Calculated properties

- tetragonal intermetallic Ti5Al11 (space group #99): PBEsol density of states within about 0.4 eV of the Fermi level 0.480 states/eV per atom
- Hf3O4 (space group Cmc21): r2SCAN (remark: the magnetic order is undecided) net magnetic moment 0.03 μB/atom
- monoclinic scandium gallium sulfide (Sc4Ga2S) (space group #12): r2SCAN quadrupole coupling size (S) 2.11 MHz, highest NQR line (S) 1.15 MHz
- tetragonal lutetium nickel silicide (LuNi2Si2) (space group #139), (101)-oriented surface, Ni termination above Si: r2SCAN work function 4.92 eV
- rhombohedral WSi4C5 (space group #160), point defect Nb_W, site fraction 1/4: optB88-vdW (remark: doubtful: it includes the strain energy of another functional's geometry) substitution energy -0.83 eV
- Ta2NbCN2 (space group Cm): PBEsol longitudinal speed of sound in a polycrystal 7.009 km/s, transverse speed of sound in a polycrystal 4.121 km/s, elastic Debye temperature 614.7 K
- monoclinic sodium nickel neptunium telluride (Na2Ni2NpTe4) (space group #12): r²SCAN+rVV10 mean Bader basin volume (Na) 10.5 Å³, mean Bader basin volume (Ni) 14.9 Å³, mean Bader basin volume (Np) 22.0 Å³, mean Bader basin volume (Te) 41.2 Å³
- NaLaBr4 (space group P2/c): r²SCAN + spin-orbit coupling r2SCAN gap with the coupling 3.89 eV
- monoclinic strontium niobium oxide (SrNb2O6) (space group #14), point defect Mn_Nb, site multiplicity 4, Wyckoff letter e, coordinates 0.01 0.53 0.14: r²SCAN with HSE06 band edges transition level above valence band (+1/0) 1.19 eV, transition level below conduction band (+1/0) 3.34 eV, transition level above valence band (-2/-3) 3.69 eV, transition level below conduction band (-2/-3) 0.84 eV
- hexagonal nickel phosphide (Ni2P) (space group #189): r2SCAN bulk modulus 209 GPa
- ZnCaSi2O6 clinopyroxene: a hybrid's calculation of manganese's light (HSE06 ΔSCF on r²SCAN+U's structure, scaled to measurement) energy of Mn²⁺'s emission 1.82 eV
- TbZn(110)/AlGa3N4(010) [wurtzite (11-20)]: r²SCAN+rVV10 shortest distance across 2.17 Å, interface dipole -0.74 eV
- orthorhombic calcium magnesium palladium oxide (CaMgPd2O6) (space group #38): SevenNet-l3i5+D3(BJ) (machine-learned potential) lowest optical phonon at the zone centre (negative if imaginary) 99.79 cm⁻¹
- Mo0.938Cr0.062Te2 (space group #194), randomly mixed alloy: r²SCAN+rVV10 mean sizes of spin moments in atomic spheres (Mo) 0.11 μB, mean sizes of spin moments in atomic spheres (Cr) 2.41 μB
- orthorhombic intermetallic LaIn2 (space group #74): revTPSS (remark: doubtful: the average over energy may be far from the value at the Fermi level itself, and can even change the other way) density of states within about 0.4 eV of the Fermi level 0.671 states/eV per atom
- tetragonal silver manganese indium sulfide (Ag2MnInS4) (space group #82): r2SCAN field gradient Vzz (Mn) -0.37 ×10²¹ V/m², field gradient's asymmetry (Mn) 0.00, quadrupole coupling size (Mn) 2.98 MHz, highest NQR line (Mn) 0.894 MHz, field gradient Vzz (In) -0.97 ×10²¹ V/m², field gradient's asymmetry (In) 0.00
- Cs3Ag2O4 (space group Cmcm): r2SCAN energy above hull 0.0 meV/atom, cohesive energy 3.02 eV/atom, density 5.49 g/cm³
- Rb4PbO4 (space group P-1): r2SCAN elastic constant (C44) 12.3 GPa, elastic constant (C55) 12.9 GPa, elastic constant (C66) 13.2 GPa, elastic constant (C14) -2.5 GPa, elastic constant (C15) 5.0 GPa, elastic constant (C16) -0.2 GPa
- monoclinic lanthanum gold silicide (La2AuSi2) (space group #12): r2SCAN states at Fermi level with spin-orbit coupling 0.49 per eV per atom
- monoclinic intermetallic Zr6MoIn5 (space group #10): r2SCAN permittivity at 633 nm (ε1) 4.0, permittivity at 633 nm (ε2) 24
- MgAl2S4 (space group Pnma), interstitial H: HSE06 transition level above valence band (+1/-1) 2.34 eV, transition level below conduction band (+1/-1) 1.72 eV
- cubic GeSe2O6 (space group #205): r2SCAN gap slope with pressure 116 meV/GPa, computed gap slope with log volume -7.31 eV, computed least direct gap slope with log volume -6.79 eV, hydrostatic bulk modulus 62.9 GPa
- Rh3Cu2Sb (space group P-3m1): r2SCAN plasma frequency 4.36 eV, rms Fermi velocity 4.01 ×10⁵ m/s, resistivity times mean free path 11.5 ×10⁻¹⁶ Ω m², lowest plasma frequency 3.67 eV, highest plasma frequency 4.67 eV, resistivity times mean free path along best axis 10.4 ×10⁻¹⁶ Ω m²
- tetragonal titanium gallium phosphide (Ti4GaP) (space group #124): r2SCAN states at the Fermi level per eV per atom of its element (Ti 3d) 0.59, states at the Fermi level per eV per atom of its element (Ga 4s) 0.013, states at the Fermi level per eV per atom of its element (Ga 4p) 0.18, states at the Fermi level per eV per atom of its element (P 3p) 0.060
- NASICON NaSn2P3O12 (space group #167): r2SCAN electron density of states mass 0.47 m_e, effective density of conduction states at 300 K 8.2e+18 per cm³, distance to the next conduction band 0.62 eV, hole mass 2.0 m_e, hole density of states mass 2.3 m_e, effective density of valence states at 300 K 8.7e+19 per cm³
- orthorhombic potassium copper bromide (K2CuBr3) (space group #62): r²SCAN+rVV10 rms displacement at 298 K (Br, a) 0.142 Å, rms displacement at 298 K (Br, b) 0.151 Å, rms displacement at 298 K (Br, c) 0.144 Å
- tetragonal erbium vanadium oxide (ErVO4) (space group #141): r2SCAN (remark: without LO-TO splitting) highest zone-center phonon frequency 924 cm-1; vs experiment: highest zone-centre phonon 890 cm⁻¹ (Raman)
- monoclinic barium scandium aluminum oxide (Ba3ScAl2O8) (space group #12): r2SCAN energy above hull 53 meV/atom, cohesive energy 6.02 eV/atom, density 5.05 g/cm³
- orthorhombic intermetallic Ti3VZn4 (space group #47): r2SCAN field gradient Vzz (V) 1.12 ×10²¹ V/m², field gradient's asymmetry (V) 0.15, quadrupole coupling size (V) 1.40 MHz, highest NQR line (V) 0.300 MHz
- monoclinic ordered GaP0.8Sb0.2(010) surface (space group #8), 7.9 Å slab: HSE12 computed band gap 2.01 eV
- rhombohedral intermetallic CsNa2Au3Bi2 (space group #166): PBEsol (remark: doubtful: it relaxed to a cell whose proportions differ from the given one's by over 8%) volume 28.5 Å³/atom
- La6Au5Zn (space group Immm): r2SCAN states at Fermi level with spin-orbit coupling 0.68 per eV per atom